- PbCaSe₂ [#123]: DFT-PBE (remark: doubtful) energy relative to the composition-weighted average of CaSe and PbSe in their Fm3̄m forms 9.247 meV/atom
- Mn₅Zn₃O₁₂ [#1]: DFT-PBE magnetic moment per atom 0.0 μB/atom
- SnPd [#221], wavelength: 633, thickness: 10: DFT-PBE smallest principal value of ħω_p 7.11 eV, reflectivity R(λ = 633 nm) 69 %, Q_LSP (−ε′/ε″) at 633 nm 0.98, L* 81, a* value 6, b* value 10
- Bi₂PbBa₄O₁₀ [#139]: DFT-r2SCAN density ρ 7.62 g/cm^3, E_hull (compound itself excluded from the hull) 14 meV/atom, E_coh 4.66 eV per atom, DOS(E_F) 0.07 per eV per atom
- CuLi₂N [#191]: DFT-HSE06 theoretical lowest direct bandgap 1.16 eV, density ρ 3.53 g/cm^3, E_hull (compound itself excluded from the hull) 15 meV/atom
- VMnF₆ [#148]: r2SCAN+U theoretical lowest direct bandgap 1.26 eV
- OsMgB₄ [#55]: DFT-r2SCAN average volume per atom 9 A^3/atom
- Be₂NaAs₂ [#164]: r2SCAN+rVV10 magnetic moment per atom 0.0 μB/atom
- MgZnO2 [R-3m], +1.6% uniaxial strain along [1-100]: rigid-ion Morse (force field) average volume per atom 9 A^3/atom
- rock-salt SrS [#225], +4.5% shear strain between [001] and [110]: GLLB-SC (remark: doubtful) CBM effective mass 0.44 m0
- InMgS₂I [#10]: HSE06@PBE theoretical energy band gap 1.8 eV
- zinc-blende BP [#216], -1% uniaxial strain along [110]: DFT-PBEsol energy relative to the unstrained structure 1.447 meV/atom, longitudinal stress in uniaxial tension (+) or compression (−) -3.932 GPa
- AlBi₂I₅ [#11]: r2SCAN+D4 density ρ 5.15 g/cm^3, E_hull (compound itself excluded from the hull) 37 meV/atom
- NbCsN₂ [#227]: DFT-HSE06 theoretical lowest direct bandgap 2.61 eV, density ρ 4.84 g/cm^3, E_hull (compound itself excluded from the hull) -168 meV/atom
- MnCdO₂ [#123]: r2SCAN+U density ρ 6.81 g/cm^3, E_hull (compound itself excluded from the hull) 47 meV/atom
- RuBr₂Cl₆ [#2]: r2SCAN+rVV10 density ρ 3.18 g/cm^3, E_hull (compound itself excluded from the hull) 12 meV/atom, E_coh 2.43 eV per atom
- ordered Sn₀.₅Si₀.₅O₂(010) surface [#65], 9.7 Å film: HSE06@PBE surface ionization energy 8.3 eV
- Al₂Cu₂Si₃P₇ [#5]: PBEsol, quasi-harmonic to first order mean linear thermal expansivity at 300 K calculated with the PBEsol functional 3.9 ppm/K, average linear thermal expansion coefficient from 300 to 1000 K calculated with PBEsol 5.1 ppm/K, PBEsol Grüneisen parameter γ at 300 K 0.60, thermal pressure coefficient αK_T at 300 K (PBEsol) 1.14 MPa/K
- FeO₂H [#29]: r2SCAN+U highest magnetic moment on any atom 3.91 μB, saturation magnetization 0.00 T, magnetic energy difference ΔE = E_other − E_FM (lowest-energy other order) -199 meV per magnetic atom; vs observed: FeO2H (α (goethite), Pnma): ordered moment = 4 μB (for Fe); FeO2H (goethite, Pnma): saturation magnetisation = 0.0025 T (weak moment from uncompensated spins at vacancies)
- Zn₅Lu₂K₃Ge₅ [#187]: DFT-r2SCAN transport spin polarization (negative if minority spins dominate) 0.0 %, minimum plasma frequency over all directions 0.10 eV, max. eigenvalue of the ω_p tensor 3.21 eV, product of bulk resistivity and electron mean free path 52.2 10⁻¹⁶ Ω m², best-axis resistivity scaling figure of merit ρ_0 × λ 34.9 10⁻¹⁶ Ω m², rms group velocity of electrons at the Fermi energy 6.08 10⁵ m/s
- Al₂TaW [#123], on the lattice of TiTaAl2: DFT-PBE frequency of the lowest Γ-point optical mode (negative values denote imaginary frequencies) 73.86 cm-1
- NiGeSe [#29]: DFT-PBE magnetic moment per atom 0.0 μB/atom
- IrNb [#123]: DFT-PBEsol unit-cell parameter a 2.842 Å, c-axis lattice parameter 3.856 Å, density ρ 15.21 g/cm^3, mean NN distance 2.785 Å; vs observed: a = 2.848, c = 3.859 Å (diffraction), density = 15.2 g/cm³ (L1_0)
- InK₂Cl₄F [#123]: r2SCAN+rVV10 density ρ 2.73 g/cm^3, E_hull (compound itself excluded from the hull) -7 meV/atom, E_coh 3.49 eV per atom
- Ti₃FeCu₃NdO₁₂ [#148]: r2SCAN+U density ρ 5.86 g/cm^3, E_hull (compound itself excluded from the hull) 14 meV/atom
- SiH₃Br [#36]: r2SCAN+D4 lattice energy 34.1 kJ/mol, lattice energy without dispersion correction 17.5 kJ/mol
- Na3N [R-3m]: r2SCAN+rVV10 heat of formation 0.0 eV per atom
- Sc₂SrBa₂O₆ [#139]: DFT-r2SCAN average volume per atom 16 A^3/atom
- Cu₂BaGeS₄ [#121]: DFT-r2SCAN magnetic moment per atom 0.0 μB/atom
- ordered Sn₀.₅Ge₀.₅O₂ [#65], +1% uniaxial strain along [100]: AM05 theoretical energy band gap 0.3 eV
- LaPbTe₂I [#25]: HSE06+D3 theoretical energy band gap 0.6 eV
- RbMn2RuO6 [C2/m]: DFT-r2SCAN theoretical energy band gap 0.2 eV